DFT results

r2SCAN gives La<sub>3</sub>Ge<sub>4</sub> (space group No. 63) a plasma energy of 2.21 eV, an RMS Fermi velocity of 3.39 ×10⁵ m/s, a ρλ of 37.2 ×10⁻¹⁶ Ω m², a smallest principal plasma frequency of 1.65 eV, a Drude plasma energy (maximum over directions) of 2.51 eV and a ρ × λ (best axis) of 28.3 ×10⁻¹⁶ Ω m².

r2SCAN predicts that calcium stannate (CaSnO<sub>3</sub>) (space group No. 15) has an energy spacing of the two uppermost valence bands of 0.03 eV.

HSE06 gives L10 NiFe (+3.6% shear deformation between [001] and [100]) a lowest zone-centre optic mode frequency (negative when imaginary) of 215.2 cm⁻¹.

r2SCAN gives La<sub>3</sub>Ni<sub>2</sub>Sn<sub>4</sub> (space group No. 12) a ρλ along the worst axis of 56.1 ×10⁻¹⁶ Ω m².

PBEsol predicts that Pt<sub>3</sub>AuInBi<sub>2</sub>Te (space group No. 156) has a heat of formation of -0.3 eV/atom.

r2SCAN predicts that Y<sub>10</sub>PN (space group No. 10) (+3% biaxial strain in (001), no Poisson relaxation) has an average distance from each atom to its closest neighbor of 3.074 Å, a shortest Y nearest-neighbour distance of 2.465 Å and a longest Y bond length in the first coordination shell of 3.958 Å.

r2SCAN predicts that TaFeP (space group No. 62) has an electronic DOS at the Fermi energy of 0.23 per eV per atom.

In experiments on unstrained CuGaO2 (R-3m), the volume is 11.32 Å³/atom (diffraction). PET-OMat-S+D3(BJ) (machine-learned potential) predicts that α-copper gallium oxide (ε<sub>biax</sub> = -0.5% in the (10-10) plane) has a volume of 11 A^3/atom.

r2SCAN predicts that Y<sub>3</sub>Mg<sub>3</sub>RhAl<sub>2</sub> (space group No. 189) has an average atomic basin volume of yttrium from Bader analysis of 18.4 Å^3, an average atomic basin volume of magnesium from Bader analysis of 8.1 Å^3, an average atomic basin volume of rhodium from Bader analysis of 44.8 Å^3 and an average atomic basin volume of aluminum from Bader analysis of 40.6 Å^3.

LDA+SOC gives the AuAl(010) surface (space group No. 62) (film thickness 5.3 Å) a surface energy γ of 1.4 J/m2.

HSE06+D3 gives a 2D form of SbSe<sub>2</sub> (space group No. 12) (1-layer) a computed band gap of 1.7 eV.

r2SCAN+U gives Cu<sub>3</sub>Ni(OH)<sub>6</sub>Br<sub>2</sub> (space group No. 166) a VB1–VB2 splitting in the spin channel of the VBM of 0.01 eV.

r2SCAN predicts that UFeSi (space group Pnma) has an absorption cross section per unit volume of a small sphere in water from 400 to 700 nm of 13 μm²/μm³ and an absorption cross section per unit volume of a small sphere in water from 700 to 1350 nm of 3.9 μm²/μm³.

r2SCAN+U gives cerium bromide (CeBr<sub>3</sub>) (space group No. 176) a net spin moment of 0.2 μ_B/atom.

r2SCAN+rVV10 gives AgP<sub>15</sub> (space group No. 2) a shear modulus of 22.5 GPa, a Young's modulus of 54.2 GPa, a lateral contraction ratio ν of 0.21, a density of 2.93 g/cm^3, a bulk modulus B of 22.3 GPa and an A^U of 3.1.

r2SCAN predicts that NbVP (space group Pnma) has a heat of formation of -1.0 eV/atom.

r2SCAN gives Rh2ZrGa (space group I4/mmm) a density of 9.81 g/cm^3, a decomposition energy (negative if stable) of -63 meV per atom, a cohesive energy per atom of 5.78 eV/atom and a density of states at the Fermi level of 0.26 per eV per atom.

MS2 predicts that ordered Cd<sub>0.75</sub>Hg<sub>0.25</sub>Se (space group No. 38) has a volume of 29 A^3/atom.

r2SCAN predicts that LaMg<sub>9</sub>Pd<sub>2</sub> (space group No. 141) has a La 5d partial density of states at the Fermi level per eV per La atom of 1.80, a La 4f partial density of states at the Fermi level per eV per La atom of 0.14 and a Pd 4d partial density of states at the Fermi level per eV per Pd atom of 0.17.

r2SCAN predicts that Ni4AuS8 (space group F-43m) has an absorptive part of the interband relative permittivity at 3 eV of 12 and an absorptive part of the interband relative permittivity at 5 eV of 3.4.

r2SCAN gives NbMn<sub>4</sub>Pt<sub>15</sub> (space group No. 123) an electronic DOS at the Fermi energy of 0.65 per eV per atom.

r2SCAN predicts that α-VIr (space group Cmmm) has a percent a-axis strain at 1% volumetric strain of 0.31, an axial strain ε<sub>b</sub> (%) at a volume strain of 1% of 0.36 and a percent change in lattice parameter c per 1% change in volume of 0.33.

r2SCAN+rVV10 predicts that zinc gallate (001) covered by ruthenium (0001) (remark: this method failed a lab check: a work of adhesion's change between two substrates) has a work of interfacial separation per unit area of 1.54 J/m2, an adhesion work (no more than twice the surface energy of the metal) of 1.54 J/m2 and a wetting angle θ of 122 degrees.

r2SCAN predicts that VMn<sub>2</sub>Co (space group No. 123) has a reflectivity for light of wavelength 450 nm of 54 %, a reflectivity for light of wavelength 550 nm of 51 %, a reflectivity for light of wavelength 633 nm of 49 % and a reflectivity for light of wavelength 650 nm of 49 %.